compound, source, unit cell volume [Å³]
"UNi2Si2 (ThCr2Si2 type, I4/mmm, 10 atoms per cell)", lab-measured, 149
"ZnFe2O4 (normal spinel, Fd-3m, 56 atoms per cell, 298 K)", lab-measured, 601.2
"C5H9O2 (P-1, Z = 2, 90 K, diffraction)", lab-measured, 271.9
"CaB2O4 (Pccn, Z = 8, diffraction)", lab-measured, 579.8
"CuH4C3IN (Pcca, Z = 8, 293 K, diffraction)", lab-measured, 1030
"CrGe (FeSi type (B20), P213, 8 atoms per cell)", lab-measured, 110.6
"YHg (Pm-3m, 2 atoms per cell, diffraction)", lab-measured, 49.92
"LaFeO3 (Pnma, 20 atoms per cell, diffraction)", lab-measured, 242.2